First-principles data

CsFe2SnBr8 (P1)
functional: r2SCAN+U+rVV10
m<sub>e</sub>* along b: 6.9 m_0

VSCl (No. 12)
functional: r²SCAN
formation energy from the elements: -1.42 eV per atom

CaSc<sub>3</sub>Pd<sub>8</sub> (No. 160)
functional: r²SCAN
DOS at E<sub>F</sub>: 0.52 per eV per atom

CuZnS<sub>2</sub> (No. 115)
functional: r²SCAN
formation energy from the elements: -0.57 eV per atom

yttrium monoantimonide (YSb) (No. 123)
functional: HSE06
remark: doubtful: it relaxed to a cell whose proportions differ from the given one's by over 8%
theoretical band gap: 0.00 eV

orthorhombic Cr2Mo3O12 (Pbcn)
functional: r2SCAN+U
zz component of the Cr electric-field-gradient tensor in its principal axis system: -0.21 ×10²¹ V/m²
η<sub>Q</sub>(Cr): 0.81
Cr NQCC (absolute value): 0.750 MHz
highest nuclear quadrupole resonance frequency of chromium: 0.414 MHz

LaOI/GeI<sub>2</sub> van der Waals heterostructure
functional: r2SCAN+rVV10
E<sub>b</sub>: 9.69 meV Å⁻²
interfacial distance: 3.82 Å
interfacial dipole step ΔV: -0.0152 eV

HoPdSb (No. 216)
functional: r²SCAN
d<sub>NN</sub>(Ho–Pd): 2.83 Å
d<sub>NN</sub>(Pd–Sb): 2.83 Å

PdNi2Al (P4/mmm)
functional: PET-OMat-S (machine-learned potential)
polycrystalline shear modulus in the Voigt-Reuss-Hill approximation: 66.36 GPa
VRH Young's modulus: 177.2 GPa
c<sub>11</sub>: 224.5 GPa
c<sub>12</sub>: 171.5 GPa
c<sub>13</sub>: 146.8 GPa
c<sub>33</sub>: 234.9 GPa

Mg3SSe2 (Immm)
functional: DD-RSH-CAM
theoretical band gap: 3.16 eV

amorphous Si55Mg45 oxynitride with 10% N
functional: r2SCAN with HSE06's shift
remark: a learned potential made the glass
theoretical optical gap E<sub>opt</sub> from Tauc extrapolation: 5.569 eV
n at 633 nm: 1.612

2H-gallium monosulfide
functional: PBEsol, with the gap widened to HSE06's
optical dielectric constant ε<sub>∞</sub> with the gap opened to match HSE06: 5.9
static relative permittivity ε<sub>r</sub> with the bandgap opened to match HSE06: 8.2

SrLa6OsI12 (R-3)
functional: r2SCAN+rVV10
density: 5.18 g cm⁻³

Pb<sub>2</sub>V<sub>2</sub>O<sub>5</sub>(SeO<sub>3</sub>)<sub>2</sub> (No. 2)
functional: r²SCAN
r2SCAN E<sub>g</sub> w/o SOC: 2.65 eV
observed: Pb2V2O5(SeO3)2 (triclinic): band gap = 2.39 eV

Na<sub>4</sub>Mg(SCN)<sub>6</sub> (No. 163)
functional: r²SCAN
in-plane (ab) electron effective mass: 3.4 m_0
electron effective mass along [001]: 5.1 m_0

Li<sub>4</sub>Nb<sub>3</sub>V<sub>3</sub>Sb<sub>2</sub>O<sub>16</sub> (No. 8)
functional: HSE06
maximum magnitude of the atomic-sphere moment μ(V): 2.01 Bohr magnetons
maximum magnitude of the atomic-sphere moment μ(Nb): 0.14 Bohr magnetons

Mg2CoAl (P63/mmc)
functional: HISS
bulk elastic modulus: 79 GPa

MgHg<sub>2</sub>Pb<sub>2</sub>Te<sub>5</sub> (No. 44)
functional: SevenNet-0+D3(BJ) (machine-learned potential)
formation energy from the elements: -0.27 eV per atom

La2Mg4CoPd (Amm2)
functional: r²SCAN
free-carrier plasma frequency: 2.59 eV
square root of the mean-square Fermi velocity: 3.45 ×10⁵ m/s
figure of merit ρ<sub>0λ</sub>: 28.3 ×10⁻¹⁶ Ω m²
plasma frequency along the direction where it is lowest: 1.76 eV
largest principal plasma frequency: 3.31 eV
figure of merit ρλ along the optimal transport axis: 19.1 ×10⁻¹⁶ Ω m²

Fe<sub>6</sub>Ga<sub>2</sub>N (No. 123)
functional: PBEsol
electronic DOS in a window of about ±0.4 eV centered on the Fermi energy: 0.892 states/eV per atom
spin polarisation near the Fermi level: -29.02 %
max. atomic spin moment m<sub>s</sub>: 2.284 Bohr magnetons

CsKPdGe2 (P-6m2), +2% biaxial strain in the (10-10) plane, other dimensions held
functional: r²SCAN
softest optical mode frequency at q = 0 (negative if unstable): 22.11 1/cm

Ba2AgIn (P21/m)
functional: r²SCAN
In 5p orbital occupancy per atom: 3.3
band center ε_5p − E<sub>F</sub> of occupied In states: -1.15 eV

Sb(TeO<sub>3</sub>)Cl (No. 62)
functional: HSE06
theoretical lowest direct bandgap: 4.58 eV

w-BN (P63mc), -4.5% uniaxial strain along [11-20]
functional: r²SCAN
cell volume per atom: 5.7 Å3/atom
observed: unstrained BN (F-43m): volume = 5.91 Å³/atom (diffraction)

Li<sub>3</sub>Ga<sub>2</sub> (No. 166), (01-12) surface plane, top layer Li, then Li and Ga
functional: r²SCAN
WF: 2.86 eV

CaMoF<sub>5</sub> (No. 15)
functional: r2SCAN+U
stiffness coefficient c<sub>46</sub>: -8.1 GPa

CaZnP (C2/m)
functional: r²SCAN
m<sub>e</sub>*: 1.20 m_0

ZrNbMo<sub>2</sub>SiGe (No. 6), superlattice with 1/1 periodicity
functional: r²SCAN
theoretical band gap: 0.00 eV

Ac3MoO6Cl3 (P63/m)
functional: r²SCAN
Ac 6d orbital occupancy per atom: 1.1
occupied Ac 6d band centre relative to the VBM: -2.43 eV
Ac 5f orbital occupancy per atom: 0.4
occupied Ac 5f band centre relative to the VBM: -1.82 eV
Mo 4d orbital occupancy per atom: 3.3
occupied Mo 4d band centre relative to the VBM: -4.04 eV

hcp Au (P63/mmc), started as hcp
functional: PBEsol
c-axis resistivity due to electron-phonon scattering at room temperature: 3.096 micro-ohm cm
electronic mean free path at room temperature: 29.73 nm
observed: Au (Fm-3m): resistivity = 2.2 μΩ cm (bulk value)

Cu<sub>2</sub>AuSn<sub>4</sub> (No. 166)
functional: r²SCAN
interband part of Im ε(ω) at a photon energy of 0.5 eV: 78
interband part of Im ε(ω) at a photon energy of 0.75 eV: 54
interband part of Im ε(ω) at a photon energy of 1 eV: 49
interband part of Im ε(ω) at a photon energy of 1.25 eV: 46
interband part of Im ε(ω) at a photon energy of 1.5 eV: 35
interband part of Im ε(ω) at a photon energy of 2 eV: 27

SrRu2SiP (I4mm), (001) surface, ending in Sr over Si
functional: r²SCAN
WF: 2.55 eV